Calculated properties

t-zirconium dioxide
functional: LDA
calculated band gap: 3.96 eV
measured: band gap = 5.8 eV (tetragonal)

BaCa₂O₄Zn (space group Cmmm)
functional: HSE06
calculated band gap: 3.62 eV

Rh2SbTe6 (space group P-31c), no spin
functional: r²SCAN+rVV10
calculated band gap: 0.00 eV

MgSn(BO3)2 (space group R-3)
functional: HSE06
calculated band gap: 5.90 eV

Ag₂BaSn (space group R-3m)
functional: HSE06
calculated band gap: 0.00 eV

gamma-NaAsSe2 (space group Pc)
functional: HSE06
calculated band gap: 1.80 eV
measured: band gap = 1.75 eV (powder, optical absorption edge)

N₂OZr₂(100) surface (space group I4/mmm), film thickness 10.0 Å
functional: HISS
calculated band gap: 3.74 eV

LaAsS3 (space group Pna21)
functional: HSE06
calculated band gap: 1.79 eV

PbPo₂Sn₂Te (space group I4/mmm)
functional: HSE06
remark: without spin-orbit coupling
calculated band gap: 0.08 eV

Ca₂CuO₆Ru (space group C2)
functional: HSE06
calculated band gap: 0.91 eV

CsMgTe₃Y (space group Cmcm)
functional: HSE06
calculated band gap: 2.40 eV

Ca2CuF8 (space group C2/m), +2% biaxial strain in the (010) plane
functional: r²SCAN
calculated band gap: 0.00 eV

GaSb (gallium antimonide) (space group R-3m), ε = +2% along [0001], all other strain components zero
functional: HSE12s
calculated band gap: 0.38 eV
measured: unstrained GaSb (zincblende, F-43m): band gap = 0.67 eV (300 K)

HLuS (space group P6₃/mmc)
functional: r²SCAN
calculated band gap: 2.40 eV

FeO₆Pt₂ (space group P-31m)
functional: HSE06
calculated band gap: 0.00 eV

AlIr₂Y₂ (space group Immm)
functional: GGA-PBEsol
calculated band gap: 0.00 eV

Ba₂BiO₆Ta (space group R-3)
functional: HSE06
calculated band gap: 3.62 eV
measured: Ba2BiO6Ta (R-3): band gap = 3.2 eV (film, 40 nm, optical absorption)

ordered BeTe₀.₂₅Se₀.₇₅ (space group P3m1)
functional: HSE06 with spin-orbit coupling
calculated band gap: 2.56 eV

As₂Ge₃P (space group C2/m)
functional: HSE06
calculated band gap: 0.99 eV

ordered Rb₂Zr₀.₅Ti₀.₅As₂ (space group I222), with the lattice vectors of Rb₄ZrTiSb₄
functional: DD-RSH-CAM
calculated band gap: 1.51 eV

FeKNa₂O₃ (space group Pnma)
functional: HSE06
calculated band gap: 4.11 eV

C₃H₉ClSi (space group P2₁/m), P = 8 GPa
functional: r²SCAN+D3(BJ)
calculated band gap: 6.53 eV

BiLuO₆Sr₂ (space group P2₁/c)
functional: HSE06
calculated band gap: 3.60 eV

Sc3WO7 (space group C2221)
functional: HSE06
calculated band gap: 1.50 eV